Simulation summary

Within DFT (PBEsol), Fe2CoNiGe8 [Immm] (+1.6% biaxial strain in the (010) plane) is found to have a length of lattice vector a of 6.179 angstrom, a b lattice parameter of 8.023 angstrom, a length of lattice vector c of 8.183 angstrom, a volumetric mass density of 6.635 g cm⁻³, a mean nearest-neighbour (NN) spacing of 2.301 angstrom and a distance from nickel to the closest atom in its first coordination shell of 2.292 angstrom.

Cd2HgZnS4 [Pm] (-1.5% biaxial strain in the (001) plane) was studied in r2SCAN meta-GGA, where its length of lattice vector a equals 6.577 angstrom, its b lattice parameter equals 4.002 angstrom, its length of lattice vector c equals 7.202 angstrom, its volumetric mass density equals 5.423 g cm⁻³, its mean nearest-neighbour (NN) spacing equals 2.434 angstrom and its distance from mercury to the closest atom in its first coordination shell equals 2.525 angstrom.

Within r2SCAN meta-GGA, Ga$_{2}$B$_{2}$NAs$_{3}$ [Amm2] is found to have a length of lattice vector a of 3.468 angstrom, a b lattice parameter of 7.000 angstrom, a length of lattice vector c of 10.20 angstrom, a volumetric mass density of 5.361 g cm⁻³ and a mean nearest-neighbour (NN) spacing of 2.016 angstrom.

CaPtO3 [Cmcm] was studied in MS2, where its length of lattice vector a equals 3.141 angstrom, its b lattice parameter equals 9.878 angstrom and its length of lattice vector c equals 7.354 angstrom. As measured, CaPtO3 (Cmcm) has a = 3.126, b = 9.92, c = 7.351 Å (on the paper's own axes).